DFT results

Q: What does r2SCAN+rVV10 and r2SCAN give for As1 Bi1 Se2 Te1 [R3m]?
A: The largest longitudinal e is 0.93 C/m², the largest longitudinal d is 30.5 pC/N, the largest shear d is 38.7 pC/N, the size of hydrostatic d is 22.7 pC/N, the largest longitudinal g is 143 mV m/N and the largest thickness coupling k2 is 11.6 %.

Q: What does r2SCAN give for the Sb3Sr/ZrO2 interface (remark: a learned potential made the glass)?
A: The work function of the parted electrode is 2.853 eV and the unrelaxed work of separation is 1.229 J/m².

Task: estimate the r2SCAN shifted to the HSE06 gap result for CsBe2P3O10 [C2/c].
Answer: onset of direct absorption at 1 per μm 8.70 eV, calculated onset above band gap 1.05 eV, onset of direct absorption at 10 per μm 9.62 eV, direct absorption at 589 nm 0.00 per μm and efficiency of an ideal solar cell 0.5 μm thick by direct absorption 0.0 %

Q: What does PET-OMAD-S (machine-learned potential) give for Al1 In5 N7 Y1 [R3m] (biaxially strained by -1% in the (0001) plane)?
A: The energy relative to the unstrained cell is 2.943 meV/atom and the mean in-plane stress, positive in tension is -3.937 GPa.

Q: What does HSE06 + spin-orbit coupling give for electrons in ScNbIr2Sb2 [Pmn21]?
A: The Seebeck coefficient at 900 K (doping 1e+18 per cm³) is -535 μV/K, the Seebeck coefficient at 900 K (doping 1e+19 per cm³) is -441 μV/K, the Seebeck coefficient at 900 K (doping 1e+20 per cm³) is -251 μV/K and the Seebeck coefficient at 900 K (doping 1e+21 per cm³) is -86 μV/K.

Q: What does LDA give for N5 Y4 Zr1 [I4/m]?
A: The density of states within about 0.2 eV of the Fermi level is 0.148 states/eV per atom.

Task: estimate the r2SCAN and HSE06 result for Mn1 S7 Y4 [Cm].
Answer: highest polar longitudinal frequency 355 cm-1

Task: estimate the LDA result for Ir1 Pb1 Sr1 [P4/nmm] (under 4 GPa pressure).
Answer: density of states within about 0.2 eV of the Fermi level 0.563 states/eV per atom

Task: estimate the r2SCAN result for Pd2 Sc7 Se1 Te1 [Imm2].
Answer: permittivity at 633 nm (ε1) -1.1 and permittivity at 633 nm (ε2) 11

Task: estimate the r2SCAN result for Ti in place of Ni at the interface of NiSi(010) on Si(001) (1.69×10¹⁴ per cm²) (remark: another sort of site lies lower; an idealized interface; this method failed its lab check).
Answer: electron barrier 0.53 eV and hole barrier 0.25 eV

Q: What does r2SCAN give for MnNiZnGa [F-43m]?
A: The magnetisation is 0.91 T and the spin polarisation at Fermi level is -23 %.

Q: What does r2SCAN give for Ti8Zn2C3N3 [P-3m1]?
A: The plasma frequency is 3.01 eV, the rms Fermi velocity is 3.36 ×10⁵ m/s, the resistivity times mean free path is 19.0 ×10⁻¹⁶ Ω m², the lowest plasma frequency is 1.44 eV, the highest plasma frequency is 3.55 eV and the resistivity times mean free path along best axis is 13.9 ×10⁻¹⁶ Ω m².

Task: estimate the r2SCAN+rVV10 result for Eu1 Li1 P1 Se4 [Ama2].
Answer: mean Bader basin volume (Li) 4.0 Å³, mean Bader basin volume (Eu) 21.5 Å³, mean Bader basin volume (P) 14.6 Å³ and mean Bader basin volume (Se) 33.8 Å³

Q: What does r2SCAN give for Sc4Sb2AsS [P2/m]?
A: The unscreened plasma energy of free electrons is 3.54 eV, the least unscreened plasma energy over polarisations is 3.28 eV, the lowest plasmon is 16.84 eV, the sunlight absorbed by an opaque piece is 59 %, the daylight through a 10 nm film is 36 % and the width of hyperbolic range is 0.00 eV.

Task: estimate the r2SCAN result for ScMnAl5 [P4/mmm].
Answer: resistivity times mean free path along worst axis 21.9 ×10⁻¹⁶ Ω m²

Q: What does SevenNet-l3i5 (machine-learned potential) give for Mo1 O6 Ta1 V2 [R3]?
A: The lowest optical phonon at the zone centre (negative if imaginary) is 139.5 cm⁻¹.

Task: estimate the PET-OMAD-S (machine-learned potential) result for Mo1 Ni5 [Cmmm] (under 2 GPa pressure).
Answer: volume 11 Å³ per atom

Q: What does r2SCAN+rVV10 give for Bi1 Sn1 [P4/nmm]?
A: The colour CIELAB (L*) is 83, the colour CIELAB (a*) is 2, the colour CIELAB (b*) is -3 and the colour CIELAB (C*) is 4.

Task: estimate the LDA result for Cs4 Cu1 O2 Rb1 Se1 [P4/mmm] (remark: doubtful: it includes the strain energy of another functional's geometry).
Answer: formation energy -1.2 eV per atom

Q: What does r2SCAN+rVV10 give for 119Sn Mössbauer spectroscopy of Cl8 Co2 Sn1 Tl1 [R-3]?
A: The isomer shift against CaSnO3 or SnO2 (Sn) is 2.74 mm/s, the quadrupole splitting (Sn) is 0.06 mm/s, the field gradient Vzz (Sn) is -0.77 ×10²¹ V/m² and the field gradient's asymmetry (Sn) is 0.00.

Task: estimate the r2SCAN result for Co1 Ir12 Mn3 [P4/mmm].
Answer: field gradient Vzz (Co) -1.43 ×10²¹ V/m², field gradient's asymmetry (Co) 0.00, quadrupole coupling size (Co) 14.5 MHz and highest NQR line (Co) 3.11 MHz

Q: What does r2SCAN give for Cd1 Li2 O4 Si1 [Pmn2_1] (for T = 300 K)?
A: The frequency below which heat is carried in 100 nm grains (50%) is 68 cm-1 and the frequency below which heat is carried in 100 nm grains (90%) is 225 cm-1.

Q: What does LDA give for Hg3 Te4 Zn1 [Amm2]?
A: The formation energy is -0.2 eV per atom.

Q: What does r2SCAN with HSE06 band edges give for a vacant Cd site in Cd1 Se8 Zn7 [F-43m] (remark: further charges may be stable)?
A: The emission width at 300 K (electron capture at charge -1) is 0.33 eV.

Q: What does PBE give for gamma-CuI [F-43m] (remark: without LO-TO splitting)?
A: The highest zone-center phonon frequency is 122 cm⁻¹.
Measurements on it find a highest zone-centre phonon of 133.3 cm⁻¹ (zinc blende (gamma), single crystal, 10 K, first-order Raman scattering).

Task: estimate the r2SCAN result for Mn1 Pt1 Zn2 [Fm-3m].
Answer: mean Bader charge (Mn) 0.75 e, mean Bader charge (Pt) -1.30 e and mean Bader charge (Zn) 0.28 e

Task: estimate the r2SCAN+D3(BJ) result for CdBiSbF8 [Cm].
Answer: lowest optical phonon at the zone centre (negative if imaginary) 63.90 cm⁻¹

Task: estimate the r2SCAN result for Fe3 Sn2 Ti2 [R3m].
Answer: states at the Fermi level per eV per atom of its element (Ti 3d) 0.49, states at the Fermi level per eV per atom of its element (Fe 3d) 1.04, states at the Fermi level per eV per atom of its element (Sn 5s) 0.014 and states at the Fermi level per eV per atom of its element (Sn 5p) 0.22

Q: What does PBEsol give for Al1 In4 Sb5 [I-4]?
A: The volume is 33 Å³ per atom.

Task: estimate the MACE-MPA-0 (machine-learned potential) result for Au3 In1 [I4/mmm].
Answer: lowest optical phonon at the zone centre (negative if imaginary) 36.27 cm⁻¹

Q: What does PBEsol give for HgSc2Se2Te2 [C2] (+3% biaxial strain in the (001) plane) (remark: without LO-TO splitting)?
A: The highest zone-center phonon frequency is 270 cm⁻¹.

Task: estimate the HISS result for Cu1 Nb1 Se2 [P6_3mc] (remark: doubtful).
Answer: calculated band gap 0.4 eV